Calculated properties

Within r²SCAN+rVV10, chromium disulfide (CrS2) in R-3m, No. 166 is found to have an energy above hull of 150 meV/atom, a cohesive energy of 4.03 eV/atom, a states at Fermi level of 0.53 per eV per atom, an unenhanced Sommerfeld coefficient of 3.72 mJ/(mol K²) and a density of 3.56 g/cm³.
Within r²SCAN, harmonic, Cu6Al5 in Cmmm, No. 65 is found to have a ratio of the lowest phonon gap's upper edge to its lower (1 if there is no gap) by r2SCAN of 1.2, a zero-point energy by r2SCAN of 37.2 meV per atom and a vibrational entropy at 298 K by r2SCAN of 338 J/(mol K).
Within r2SCAN meta-GGA, FeSn2 with 4 of 8 Fe atoms replaced by Ag and 8 of 16 Sn atoms by Sb (remark: it fails the test of stability) is found to have a volume change on forming from the elements of -8.98 %, a heat of formation of 0.122 eV/atom and an energy above competing phases of 0.15 eV/atom.
TiCrAs in P-62m, No. 189 was studied in r2SCAN meta-GGA, where its isochoric heat capacity (50 K) equals 12.3 J/(mol K), its isochoric heat capacity (100 K) equals 38.4 J/(mol K), its isochoric heat capacity (200 K) equals 61.5 J/(mol K), its isochoric heat capacity (298 K) equals 68.4 J/(mol K), its isochoric heat capacity (600 K) equals 73.2 J/(mol K) and its isochoric heat capacity (1000 K) equals 74.1 J/(mol K).
Within PBEsol+DMFT, VSnSe3Te in Cm is found to have an electronic heat capacity coefficient γ of 17.790 mJ/(mol K²).
Y2PdPt in P2_1/m, No. 11 was studied in r2SCAN meta-GGA, where its energy above hull equals 1 meV/atom, its cohesive energy equals 5.65 eV/atom, its states at Fermi level equals 0.60 per eV per atom, its unenhanced Sommerfeld coefficient equals 5.64 mJ/(mol K²), its density equals 8.98 g/cm³ and its formation energy with spin-orbit coupling equals -1.127 eV/atom.
Within PBEsol+DMFT, MoW3N4 in Amm2, No. 38 is found to have an electronic heat capacity coefficient γ of 10.240 mJ/(mol K²).
rhombohedral iron trifluoride (FeF3) was studied in r²SCAN+U, where its isochoric heat capacity (50 K) equals 13.6 J/(mol K), its isochoric heat capacity (100 K) equals 38.4 J/(mol K), its isochoric heat capacity (200 K) equals 68.8 J/(mol K), its isochoric heat capacity (298 K) equals 82.4 J/(mol K), its isochoric heat capacity (600 K) equals 94.8 J/(mol K) and its isochoric heat capacity (1000 K) equals 98.0 J/(mol K). Measurements on it find a heat capacity of 91 J/(mol K) (D0_12, 298 K).
Within PBEsol+DMFT, Mn6FeGaO2 in Fm-3m, No. 225 (cell parameters taken from Mn6FeGaN2) is found to have an electronic heat capacity coefficient γ of 91.88 mJ/(mol K²).
Within r2SCAN meta-GGA, La5Pd5Ag2 in C2/m, No. 12 is found to have an energy above hull of 74 meV/atom, a cohesive energy of 4.49 eV/atom, a states at Fermi level of 0.61 per eV per atom, an unenhanced Sommerfeld coefficient of 17.3 mJ/(mol K²) and a density of 8.03 g/cm³.
Within r2SCAN meta-GGA, LaPd2Si2 in I4/mmm, No. 139 is found to have an energy above hull of 0.0 meV/atom, a cohesive energy of 5.25 eV/atom, a states at Fermi level of 0.46 per eV per atom, an unenhanced Sommerfeld coefficient of 5.40 mJ/(mol K²) and a density of 7.41 g/cm³. When it is measured, the Sommerfeld coefficient is 6 mJ/(mol K²) (at a low temperature, from the heat capacity).
Ni5In3 in Cmmm, No. 65 was studied in PBEsol+DMFT, where its electronic heat capacity coefficient γ equals 17.856 mJ/(mol K²).
Zr2Pt2AlBi in I-42d, No. 122 was studied in r2SCAN meta-GGA, where its isochoric heat capacity (50 K) equals 46.2 J/(mol K), its isochoric heat capacity (100 K) equals 97.2 J/(mol K), its isochoric heat capacity (200 K) equals 132.0 J/(mol K), its isochoric heat capacity (298 K) equals 141.0 J/(mol K), its isochoric heat capacity (600 K) equals 147.6 J/(mol K) and its isochoric heat capacity (1000 K) equals 148.8 J/(mol K).
InAlS2 in Cc, No. 9 was studied in DFT (PBEsol), where its lowest optical phonon at the zone centre (negative if imaginary) equals 16.67 cm⁻¹, its mean electronic relative permittivity equals 8.888, its mean linear thermal expansion coefficient at 300 K equals 14.88 10⁻⁶/K, its mean Grüneisen parameter at 300 K equals 0.976, its heat capacity at constant pressure at 300 K equals 90.32 J/(mol K) and its entropy at 298.15 K equals 139.44 J/(mol K).
WNi7 in P-6m2, No. 187 was studied in PBEsol+DMFT, where its electronic heat capacity coefficient γ equals 18.440 mJ/(mol K²).
Within r2SCAN meta-GGA, Li2Rh3B2 in Pbam is found to have an energy above hull of 0.0 meV/atom, a cohesive energy of 5.08 eV/atom, a states at Fermi level of 0.16 per eV per atom, an unenhanced Sommerfeld coefficient of 2.73 mJ/(mol K²) and a density of 7.43 g/cm³.
Within r2SCAN meta-GGA, YNiGa2Al2 in Cmcm, No. 63 is found to have an energy above hull of 50 meV/atom, a cohesive energy of 4.21 eV/atom, a states at Fermi level of 0.31 per eV per atom, an unenhanced Sommerfeld coefficient of 4.38 mJ/(mol K²) and a density of 5.56 g/cm³.
Within PBEsol+DMFT, Ru3Ni5 in Cmmm, No. 65 is found to have an electronic heat capacity coefficient γ of 46.432 mJ/(mol K²).
KPuIrO6 in C2/m, No. 12 was studied in r2SCAN meta-GGA, where its energy above hull equals 104 meV/atom, its cohesive energy equals 4.97 eV/atom, its states at Fermi level equals 0.17 per eV per atom, its unenhanced Sommerfeld coefficient equals 3.69 mJ/(mol K²), its density equals 6.53 g/cm³ and its formation energy with spin-orbit coupling equals -1.901 eV/atom.
Ni4Cu3(100) surface in I4/mmm, No. 139 (slab thickness = 3.7 Å) was studied in PBEsol+DMFT, where its electronic heat capacity coefficient γ equals 226.45 mJ/(mol K²).
Within PBEsol+DMFT, Ti4NiGaN2 in P-6m2, No. 187 (under uniaxial strain of -1.5% in the [1-100] direction, other dimensions fixed) is found to have an electronic heat capacity coefficient γ of 16.400 mJ/(mol K²).
Within r2SCAN meta-GGA, Hf4RuIr3 in I4/mmm, No. 139 is found to have an energy above hull of 74 meV/atom, a cohesive energy of 7.57 eV/atom, a states at Fermi level of 0.49 per eV per atom, an unenhanced Sommerfeld coefficient of 9.28 mJ/(mol K²), a density of 16.64 g/cm³ and a formation energy with spin-orbit coupling of -0.938 eV/atom.
Within r2SCAN meta-GGA, Zr4TaFe5 in P4/mmm, No. 123 is found to have an energy above hull of 120 meV/atom, a cohesive energy of 5.44 eV/atom, a states at Fermi level of 0.47 per eV per atom, an unenhanced Sommerfeld coefficient of 11.1 mJ/(mol K²), a density of 8.70 g/cm³ and a formation energy with spin-orbit coupling of -0.035 eV/atom.
Within r2SCAN meta-GGA, CaCo4Ge6 in I-42m, No. 121 is found to have an energy above hull of 4 meV/atom, a cohesive energy of 4.25 eV/atom, a states at Fermi level of 0.33 per eV per atom, an unenhanced Sommerfeld coefficient of 8.6 mJ/(mol K²) and a density of 7.15 g/cm³.